* wurtzite SiC, at 10 GPa: MEAM (force field) average volume per atom 9.9 Å3/atom [observed: SiC (P63mc) at ambient pressure: volume 10.34 Å³/atom (diffraction)]
* ThRu2 (Fd-3m), no spin: r2SCAN+rVV10 theoretical VBM–CBM gap 0.00 eV [observed: ThRu2 (Fd-3m): band gap 0 eV (a metal, no gap)]
* CsFeScTe3 (Cmcm): r2SCAN+rVV10 mass density 5.16 g/cm³, cohesive energy 3.92 eV per atom, DOS at EF 0.141 per eV per atom
* ZrSnO3 (Pnma): r2SCAN+rVV10 E_f -2.66 eV per atom
* GaBP2 (P3m1), +2.4% biaxial strain in the (0001) plane: HSE06@PBE theoretical VBM–CBM gap 1.26 eV
* alpha-quartz SiO2, +3% biaxial strain in the (0001) plane, other dimensions held: PBEsol+D3(BJ)-ATM static εr 4.6 [observed: unstrained SiO2 (quartz, P3121): static permittivity 4.5 (at 1.8 GHz)]
* MgRuRhSb (P4/nmm): r2SCAN mass density 9.44 g/cm³, cohesive energy 4.43 eV per atom, DOS at EF 0.29 per eV per atom
* Na3BiO4 (P2/c): r2SCAN mass density 5.48 g/cm³, signed distance to the hull of all other phases (positive above) -85 meV/atom, cohesive energy 3.64 eV per atom
* AlB2-type TaB2 (P6/mmm): rSCAN (remark: doubtful) mean density of states in a window of roughly ±0.4 eV centred on EF 0.302 states/eV per atom
* GeSnC2 (P-4m2): PET-MAD-S 1.6+D3(BJ) (machine-learned potential) average volume per atom 13.8 Å3/atom
* BaS2 (C2/c): r2SCAN+rVV10, fully quasi-harmonic direction-averaged CLTE at 300 K (full QHA with r2SCAN) 14.0 ppm/K
* YCuSb (F-43m): r2SCAN theoretical VBM–CBM gap 0.00 eV
* Ga4TeSeS2 (P3m1): PET-OMat-S+D3(BJ) (machine-learned potential) frequency of the lowest Γ-point optical mode (negative values denote imaginary frequencies) 14.37 cm-1
* CoTeO4 (P21/c): r2SCAN+rVV10 theoretical smallest direct gap 0.34 eV [observed: band gap 2.42 eV (dirutile-type monoclinic, optical absorption spectroscopy)]
* NaLiMnO3 (C2/m): r2SCAN+U (remark: the magnetic order is undecided) total magnetic moment per atom 0.50 μ_B/atom
* Mn3(BO3)2 (R32): r2SCAN+U theoretical VBM–CBM gap 3.31 eV
* Au2O (Pn-3m), neutral oxygen vacancy defect (Vac_O), 24-atom cell: MS2 theoretical widest band gap in the vicinity of the Fermi level 0.646 eV, theoretical E_gap (HOMO-LUMO) 0.646 eV
* ReF5 (I4/m): r2SCAN mass density 5.57 g/cm³, signed distance to the hull of all other phases (positive above) 2 meV/atom, cohesive energy 4.28 eV per atom
* KOsCl6 (I-4): r2SCAN total magnetic moment per atom 0.00 μ_B/atom
* GaAl2P2As (I-4m2): PET-MAD-S 1.6 (machine-learned potential) VRH shear modulus G 45.46 GPa, Hill Young's modulus EH 113.3 GPa, elastic tensor component C11 143.9 GPa, elastic tensor component C12 24.92 GPa, elastic tensor component C13 54.05 GPa, elastic tensor component C33 115.4 GPa
* Nd2MnMoO6 (P21/c): r2SCAN+U (remark: 4f moments left out) max. atomic moment 4.16 μB, Js 0.00 T, E(lowest non-FM order) − E(FM) -19 meV per magnetic atom
* ZnInGaO4 (P2/m): HSE06 theoretical smallest direct gap 3.36 eV, mass density 6.38 g/cm³, signed distance to the hull of all other phases (positive above) 11 meV/atom [observed: ZnInGaO4 (R-3m): band gap 3.27 eV (powder, optical gap); ZnInGaO4 (amorphous): density 5.9 g/cm³ (film, X-ray reflectivity)]
* Gd2AuGe (Amm2): r2SCAN mass density 9.95 g/cm³, signed distance to the hull of all other phases (positive above) -2 meV/atom, cohesive energy 4.74 eV per atom, DOS at EF 0.56 per eV per atom
* TiVMo6N8 (P-3m1): MACE-MPA-0 (machine-learned potential) E_f -0.58 eV per atom
* Na2PtO2 (Immm): HSE06 theoretical smallest direct gap 3.58 eV
* CrOBr (Pmmn): PBE max. atomic moment 2.37 μB, Js 0.00 T, E(lowest non-FM order) − E(FM) -6 meV per magnetic atom
* AlSbI5 (C2/m): r2SCAN+D4 total magnetic moment per atom 0.00 μ_B/atom
* SnSiO4 (Pmn21), +1.5% biaxial strain in the (100) plane: PBEsol frequency of the lowest Γ-point optical mode (negative values denote imaginary frequencies) 121.5 cm-1, direction-averaged optical dielectric constant 4.136, directionally averaged long-wavelength refractive index 2.034
* Si2N2O (Cmc21), +1% uniaxial strain along [010]: PBE0@PBE theoretical VBM–CBM gap 7.23 eV
* hexagonal K2SiF6: r2SCAN maximum electromechanical coupling coefficient k_t² 0.1 %, maximum longitudinal piezoelectric strain coefficient 0.7 pC/N, maximum longitudinal piezoelectric stress coefficient 0.04 C/m², maximum effective transverse piezoelectric coefficient e31,f 0.08 C/m², maximum longitudinal piezoelectric voltage coefficient 12.6 mV m/N, maximum energy harvesting figure of merit e31,f²/ε 0.1 GPa
* LiBiO2 (P2/c): r2SCAN mass density 7.03 g/cm³, signed distance to the hull of all other phases (positive above) -23 meV/atom, cohesive energy 3.99 eV per atom
* TaPd2 (Immm): r2SCAN mean density of states in a window of roughly ±0.2 eV centred on EF 0.558 states/eV per atom, avg. Fermi velocity vF 5.490 10⁵ m/s